Task: estimate the r2SCAN meta-GGA result for As-for-Ge/Si substitution at the PtSi(110)/Si0.5Ge0.5(111) heterointerface (1.25×10¹⁴ per cm²) (remark: a nearly equal site gives another shift; the Fermi level reaches a band edge; a lone dopant may differ; an idealized interface; this method failed its lab check).
Answer: electron injection barrier at the contact 0.66 eV and SBH for holes -0.07 eV

Task: estimate the r2SCAN+rVV10 shifted to the HSE06 gap result for RbNa3Ag2Bi2 (space group Pm).
Answer: calculated absorption edge offset above E_g 0.37 eV, direct-transition absorption onset at α = 10 × 10⁴ cm⁻¹ 1.49 eV, direct-transition absorption coefficient α(589 nm) 44 per μm and ideal solar cell efficiency η (thickness L = 0.5 μm, direct absorption) 16.4 %

Q: What does r2SCAN meta-GGA give for barium rhodate (space group Pnma)?
A: The V/N is 14.8 Å3/atom.
When BaRhO3 (P63/mmc) is measured, the volume is 13.78 Å³/atom (diffraction).

Q: What does r2SCAN meta-GGA give for Ba3CaNb2O9 (space group P-3m1)?
A: The m_h* (ab plane) is 2.3 m_e and the effective mass of holes in the c direction is 2.7 m_e.